Computed values

With HSE06, we obtain for CaZrO3 (Cmcm) a calculated least direct gap of 4.74 eV and a calculated band gap with spin-orbit coupling of 4.55 eV.
With r2SCAN, we obtain for TaK₂SbO₆ (P23) a calculated least direct gap of 3.96 eV.
Calculations on Hg₄SrF₁₀ (I4/m) with HSE06 yield a calculated least direct gap of 3.49 eV, a calculated band gap with spin-orbit coupling of 3.20 eV and a calculated least direct gap with spin-orbit coupling of 3.20 eV.
With r2SCAN+U, we obtain for Ce2OCl3 (C2/m) a calculated least direct gap of 0.80 eV.
Calculations on AmSrBaSbO₆ (P1̄) with HSE06 yield a calculated least direct gap of 3.02 eV.
Calculations on YAsO₃ (R3m) with HSE06 yield a calculated least direct gap of 5.72 eV and a calculated band gap with spin-orbit coupling of 5.54 eV.
Calculations on WB₂S₄ (P3) with HSE06 yield a calculated least direct gap of 2.35 eV.
Calculations on BaCuTe₂O₆ (C2/c) with r2SCAN yield a calculated least direct gap of 1.81 eV and a calculated band gap with spin-orbit coupling of 1.79 eV.
Calculations on HfCrCuS₄ (Imma) with HSE06 yield a calculated least direct gap of 1.10 eV and a calculated band gap with spin-orbit coupling of 1.10 eV.
Calculations on BiMnNa (P4/nmm) with r2SCAN+rVV10 yield a calculated least direct gap of 0.88 eV and a calculated band gap with spin-orbit coupling of 0.47 eV.
Calculations on C8H10O4 (P-1) with HSE06 yield a calculated least direct gap of 3.36 eV and a calculated band gap with spin-orbit coupling of 3.30 eV.
With HSE06, we obtain for TaCa₂N₃ (Cmc2₁) a calculated least direct gap of 2.26 eV, a calculated band gap with spin-orbit coupling of 2.21 eV and a calculated least direct gap with spin-orbit coupling of 2.25 eV.
Calculations on Fe₅O₃F₇ (C2) with HSE06 yield a calculated least direct gap of 1.40 eV.
Calculations on CoSCl (Pmmn) with HSE06 yield a calculated least direct gap of 1.30 eV, a calculated band gap with spin-orbit coupling of 1.18 eV and a calculated least direct gap with spin-orbit coupling of 1.30 eV.
With HSE06, we obtain for Al₂ZnGeN₄ (I4̄2m) a calculated least direct gap of 4.23 eV and a calculated band gap with spin-orbit coupling of 4.22 eV.
With r2SCAN+rVV10, we obtain for Ga₂KCl₇ (Pna2₁) a calculated least direct gap of 4.90 eV.
Calculations on C7H8O5 (C2/c) with HSE06 yield a calculated least direct gap of 5.38 eV and a calculated band gap with spin-orbit coupling of 5.38 eV.
With r2SCANh, we obtain for defect chalcopyrite Al₂ZnSe₄ a calculated least direct gap of 3.46 eV, a calculated band gap with spin-orbit coupling of 3.34 eV, a density of 4.28 g/cm³ and an energy above competing phases of -30 meV/atom. In the lab, it shows a band gap of 3.52 eV (at 13 K, by optical spectroscopy, on a single crystal) and a density of 4.37 g/cm³ (direct experimental density, not x-ray).
With HSE06, we obtain for Al2Te3 (Cc) a calculated least direct gap of 2.30 eV and a calculated band gap with spin-orbit coupling of 2.01 eV. As measured, Al2Te3 (phase not stated) has a band gap of 2.5 eV. As measured, Al2Te3 (wurtzite, P63mc) has an optical gap of 2.2 eV (300 K).
Calculations on PdCaF₆ (R3̄) with HSE06 yield a calculated least direct gap of 4.51 eV and a calculated band gap with spin-orbit coupling of 4.48 eV.
Calculations on MoRhO₄ (I4₁md) with HSE06 yield a calculated least direct gap of 1.60 eV.
Calculations on HfTeSe₄ (C2/m) with HSE06 yield a calculated least direct gap of 1.02 eV, a calculated band gap with spin-orbit coupling of 0.86 eV and a calculated least direct gap with spin-orbit coupling of 0.86 eV.
Calculations on Al₂₂Mg₇O₄₀ (Cm) with HSE06 yield a calculated least direct gap of 5.60 eV and a calculated band gap with spin-orbit coupling of 5.60 eV.
With HSE06, we obtain for beta-Er₂Si₂O₇ (remark: 4f levels left out) a calculated least direct gap of 6.59 eV.